Calculated properties

crystal  space group  system  functional  remark  result  experiment
Sb2S3  C2/m  P on S's site, site 4i at 0.15 0 0.17  HSE06  -  (+/-) thermodynamic transition level above the valence band edge 0.51 eV; (+/-) thermodynamic transition level below the conduction band edge 1.26 eV  -
SrRuO3  Pnma  dilute Mn solute  r2SCAN  it replaces Ru  enthalpy of solution at saturation 0.21 eV; volume change -0.8 Å³ per solute atom; magnetic moment of the solute atom -3.4 μ_B  -
Co₃Ge  Fm3̄m, cubic  -  r2SCAN  -  reflectivity at 450 nm 40 %; reflectivity at 550 nm 66 %; reflectivity at 633 nm 58 %; reflectivity at 650 nm 56 %  -
AgCuHgS₄Si  I4̄, tetragonal  p-type conduction  r2SCAN+SOC  The undoped crystal's own electrons and holes change the coefficient by 10 μV/K or more up to 10¹⁸ per cm³ at 600 K and up to 10¹⁹ at 900 K, and the second set's often at heavier doping and lower temperature too. Those values, of which some even have their sign reversed, hang on the gap, and on giving electrons and holes the same relaxation time. r2SCAN usually makes a gap too narrow. HSE06 gives these bands a gap of 1.45 eV  Seebeck coefficient (1e+18 cm⁻³ doping, 300 K) 637 μV K⁻¹; Seebeck coefficient (1e+19 cm⁻³ doping, 300 K) 442 μV K⁻¹; Seebeck coefficient (1e+20 cm⁻³ doping, 300 K) 267 μV K⁻¹; Seebeck coefficient (1e+21 cm⁻³ doping, 300 K) 128 μV K⁻¹  -
ordered Ta₀.₅Nb₀.₅Au₅  C2/m, monoclinic  -  r2SCAN  -  ρ_calc 17.63 g cm⁻³; average nearest-neighbor distance 2.792 Å; lattice parameter a 8.805 Å; lattice constant b 7.979 Å; length of lattice vector c 6.406 Å; conventional-cell β 110.1 degrees  -
Br₆In₂NpRb  R3, rhombohedral  -  r2SCAN+U  -  Np-projected spin moment magnitude from a calculation with spin-orbit coupling 3.65 μ_B; total spin moment M_spin with spin–orbit coupling (SOC) 3.88 μB per formula unit  -
GeLuRh  Pnma, orthorhombic  -  r2SCAN  -  Bader partial charge averaged over Lu sites 1.65 e; Bader partial charge averaged over Rh sites -1.10 e; Bader partial charge averaged over Ge sites -0.55 e  -
Y2VO5  C2/c  -  r2SCAN+U  -  hydrostatic pressure coefficient of the energy gap -0.5 meV/GPa; calculated derivative of the band gap with respect to ln V 0.04 eV; calculated direct band gap deformation potential ∂E_g,dir/∂ln V -0.45 eV; logarithmic derivative of the magnetic moment with respect to volume 0.07; bulk modulus 93.2 GPa  -
O₈Pt₃Sn  R3̄m, rhombohedral  -  HSE06  -  calculated minimum direct band gap 3.73 eV; calculated fundamental gap including spin–orbit effects 3.69 eV; ρ_calc 8.24 g cm⁻³; energy above the convex hull of competing phases 82 meV per atom  -
Cs₂F₇RbSi  Cmmm, orthorhombic  -  r2SCAN+SOC  -  SOC-induced valence-band spin splitting 0.00 meV; valence-band spin-splitting coefficient α 0.00 eV Å; spin splitting Δ_CB 0.00 meV; conduction-band spin-splitting coefficient α 0.00 eV Å  -
MnSn₂Ta₆  P6̄2m, hexagonal  -  r2SCAN  -  bulk modulus B_0 182 GPa  -
BaLaNbNiO₆  P1, triclinic  -  r2SCAN+U and HSE06  -  max. longitudinal piezo coefficient e 1.27 C m⁻²; maximum longitudinal piezoelectric coefficient d_33* 6.7 pC/N; maximum piezoelectric strain constant in shear 10.9 pC/N; hydrostatic piezoelectric strain coefficient (magnitude) 5.1 pC/N; longitudinal g_max 24.0 mV m/N; maximum thickness-mode electromechanical coupling coefficient k_t² 2.5 %  -
Cs2KRhF6  Fm-3m  electrons  HSE06+SOC  -  Seebeck coefficient (1e+18 cm⁻³ doping, 900 K) -806 μV K⁻¹; Seebeck coefficient (1e+19 cm⁻³ doping, 900 K) -607 μV K⁻¹; Seebeck coefficient (1e+20 cm⁻³ doping, 900 K) -409 μV K⁻¹; Seebeck coefficient (1e+21 cm⁻³ doping, 900 K) -209 μV K⁻¹  -
NbSi₆V₂  C222, orthorhombic  -  r2SCAN  -  mean Nb Bader volume 13.1 Å3; mean V Bader volume 9.9 Å3; mean Si Bader volume 14.4 Å3  -
Ba₂CuO₆W  I4/mmm, tetragonal  temperature: 300  Boltzmann equation in the hybrid HSE06  -  mean frequency-normalised phonon linewidth at 300 K from HSE06 Boltzmann transport 2.19 %; ratio of coherences' conductivity κ_C to total lattice thermal conductivity at 300 K (Boltzmann equation, HSE06) 6.43 %  -
Na₂PbSe₄U  P2/m, monoclinic  -  r2SCAN+rVV10  -  b-axis hole mass m_h,b 0.71 m_e  -
Fe₂K₂NpO₆  Cm, monoclinic  -  r2SCAN+U  -  electron DOS mass m_de 29 m_e; effective density of states in the conduction band at 300 K 3.9e+21 cm^-3; energy distance to the next-lowest conduction band with the same spin orientation 0.01 eV; effective mass of a hole (m*_h) 46 m_e; hole density-of-states effective mass 21 m_e; effective density of states in the valence band at 300 K 2.4e+21 cm^-3  -
Mn₂NZn  P6₃/mmc, hexagonal  spin-paired calculation  r2SCAN  -  heat of formation 0.11 eV atom⁻¹  -
CoO₆SbSr₂  I4/mmm, tetragonal  -  r2SCAN+U  -  spacing between the uppermost valence band and the next one of like spin 0.00 eV  -
AuLiSi₂Sr  I4̄m2, tetragonal  -  TM  -  heat of formation -0.49 eV atom⁻¹  -
GaLiO₆Se₂  I4̄2d, tetragonal  -  r2SCAN  -  distance to the convex hull 0.0 meV per atom; atomisation energy per atom 4.06 eV atom⁻¹; ρ_calc 3.98 g cm⁻³  -
half-Heusler NiSbSc  -  -  Boltzmann equation in r2SCAN  -  fractional contribution of intermode tunnelling to κ_ph at T = 300 K from the phonon Boltzmann equation in r2SCAN 0.35 %; κ_L,max/κ_L,min at 300 K (r2SCAN, BTE) 1.00; lowest directional κ_L at 300 K (r2SCAN, phonon BTE) 14.39 W/m·K; r2SCAN Boltzmann-equation mean phonon linewidth relative to frequency at 300 K 0.47 %; average lattice thermal conductivity at 300 K from the Boltzmann transport equation with r2SCAN 14.39 W/m·K  thermal conductivity 8.1 W/(m K) (295 K, measured total)
CsNiPaSe₃  P2₁/m, monoclinic  -  r2SCAN+rVV10  -  DOS at E_F with SOC 0.45 per eV per atom  -
InRu₂Y₆  Immm, orthorhombic  (1 0 1)-oriented surface, half a layer of In termination above Ru  r2SCAN  -  outward shift δz of outer In atoms with respect to mid-slab -0.34 Å  -
PtS₄Sn  P4̄m2, tetragonal  -  HSE06  -  ρ_calc 5.587 g cm⁻³; average nearest-neighbor distance 2.434 Å; lattice parameter a 7.217 Å; length of lattice vector c 10.09 Å  -
AgAlF₆Fr₂  Fm3̄m, cubic  -  r2SCAN  -  K/G 7.16; P-wave velocity V_P 2.98 km s⁻¹; S-wave velocity V_S 1.02 km s⁻¹; mean sound velocity v_m 1.16 km s⁻¹; Θ_D 134 K; lower limit of lattice thermal conductivity 0.42 W/m·K  -
CeCl₆In₂Na  C2/m, monoclinic  -  r2SCAN+U  -  net magnetic moment μ 0.10 μB per atom  -
SrAl2O4  C2  -  r2SCAN  -  modulus of elasticity in shear 47 GPa; Young modulus 118 GPa  -
AgSe₄Y₅  C2/m, monoclinic  -  r2SCAN  -  heat of formation -1.67 eV atom⁻¹  -
Fe  Cmcm, orthorhombic  -  r2SCAN  -  3d-projected local density of states at the Fermi level per eV per iron atom 0.64  -
As₄BeSi₂Zn  I4̄, tetragonal  -  r2SCAN  -  distance to the convex hull 10 meV per atom; atomisation energy per atom 3.54 eV atom⁻¹; ρ_calc 4.43 g cm⁻³  -
AgNiPt₆  P4/mmm, tetragonal  -  r2SCAN  -  net magnetic moment μ 0.00 μB per atom  -